DFT results

crystal & symmetry & system & theory & remark & result & observed \\
\hline
TiRhCoGa & F-43m, cubic & - & r2SCAN & not the ground state & stiffness matrix element C12 156.6 GPa; stiffness matrix element C44 114.2 GPa; largest on-site spin moment 1.254 Bohr magnetons; ν$_H$ 0.309; polycrystalline longitudinal elastic wave velocity v$_l$ 5.904 km s⁻¹; aggregate shear-wave velocity V$_S$ 3.103 km s⁻¹ & - \\
La3Cd4 & Immm & - & r2SCAN & doubtful & electronic density of states near the Fermi level (within about 0.2 eV) 0.920 states/eV per atom & - \\
Zr$_2$NiAu$_3$Al$_2$ & P3m1, trigonal & - & r2SCAN & metallic, and in good metals electrons carry most of the heat & bulk/shear modulus ratio 2.50; longitudinal wave velocity 4.70 km s⁻¹; shear sound velocity 2.40 km s⁻¹; Debye-averaged speed of sound 2.69 km s⁻¹; Debye temperature θ$_D$ 308 K; amorphous limit of the lattice thermal conductivity 0.78 W/(m·K) & - \\
Cu3SnBr2F6 & C2/m & - & r2SCAN+U & - & copper 3d density of states at the Fermi energy per eV per copper atom 0.51; tin 5s density of states at the Fermi energy per eV per tin atom 0.036; tin 5p density of states at the Fermi energy per eV per tin atom 0.004; bromine 4p density of states at the Fermi energy per eV per bromine atom 0.18; fluorine 2p density of states at the Fermi energy per eV per fluorine atom 0.027 & - \\
CrRh$_9$Ir$_2$ & P4/mmm, tetragonal & - & r2SCAN & - & plasma frequency 6.93 eV; v$_F$,rms 4.91 ×10⁵ m/s; product of resistivity and mean free path 5.40 ×10⁻¹⁶ Ω m²; smallest principal plasma frequency 6.01 eV; largest principal plasma frequency 7.34 eV; ρλ along the most favorable axis 4.81 ×10⁻¹⁶ Ω m² & - \\
MgHfN$_2$ & Pnma, orthorhombic & p-type conduction & r2SCAN + spin-orbit coupling & - & maximum PF/τ at room temperature 4.9 ×10¹⁰ W/(m K² s); maximum PF/τ at 600 K 14 ×10¹⁰ W/(m K² s); maximum PF/τ at 900 K 28 ×10¹⁰ W/(m K² s) & - \\
SiC (100) [F-43m]/Ca$_3$SnO (100) [Pm-3m] junction & - & - & r2SCAN+rVV10 with HSE06 band edges & - & valence band step from the substrate to the film -1.46 eV; conduction band step from the substrate to the film 0.527 eV & - \\
Mn$_2$CoIn & F-43m, cubic & -1.5% biaxial strain parallel to (111) & HSE06 & not the ground state & computed energy gap 0.0 eV & - \\
AcFeCoB$_2$ & I-4m2, tetragonal & - & r2SCAN & - & ρλ along the worst axis 30.3 ×10⁻¹⁶ Ω m²; transport spin polarisation 43 % & - \\
titanium(III) oxychloride (TiOCl) & Pmmn, orthorhombic & - & LDA & - & net magnetic moment μ 0.0 Bohr magnetons per atom & - \\
BaHgUBr6 & P-31c & - & r2SCAN+rVV10 & - & formation energy per atom -1.6 eV/atom & - \\
CuAu-ordered In$_{0.5}$Ga$_{0.5}$P & P-4m2, tetragonal & - & r2SCAN & - & direction-averaged coefficient of linear thermal expansion (CLTE) at room temperature 5.3 ppm/°C; linear thermal expansivity α averaged over the range 300–1000 K 6.0 ppm/°C; mean linear CTE at room temperature (full QHA) 5.4 ppm/°C; average Gruneisen parameter at room temperature 0.74; thermal pressure slope α$_V$·K$_T$ at room temperature 1.2 MPa/K; zero-point volume expansion 0.43 % of volume & - \\
cubic chromium nitride & - & - & BEEF-vdW & in the listed cell's axes, as a mean over any domains of the calculated Pmmn structure & stiffness matrix element C11 519 GPa; stiffness matrix element C12 90.9 GPa; stiffness matrix element C13 90.9 GPa; stiffness matrix element C33 519 GPa; stiffness matrix element C44 128 GPa; stiffness matrix element C66 128 GPa & CrN (Fm-3m): C11 540 GPa (film, X-ray diffraction strain analysis of a polycrystalline coating) \\
Ba$_3$P$_2$Se$_8$ & P2$_1$/c, monoclinic & arsenic atom occupying a selenium lattice site, on the 4e position, fractional coordinates 0.12, 0.55, 0.15 & DD-RSH-CAM & - & E(2+/3+) - E$_{VBM}$ 0.09 eV; E$_{CBM}$ - E(2+/3+) 2.36 eV; E(+/2+) - E$_{VBM}$ 0.37 eV; E$_{CBM}$ - E(+/2+) 2.08 eV; E(0/+) - E$_{VBM}$ 1.15 eV; E$_{CBM}$ - E(0/+) 1.30 eV & - \\
C$_3$H$_4$KN$_3$OS$_3$ & P-1, triclinic & - & r2SCAN+rVV10 & - & shear modulus G 8.1 GPa; Young's modulus (Y) 21.1 GPa; Poisson coefficient 0.31; density 1.91 g/cm³; bulk modulus B 16.6 GPa; A^U 4.1 & - \\
GeWO4 & P213 & - & r2SCANh & - & mean atomic volume 16 Å3/atom & - \\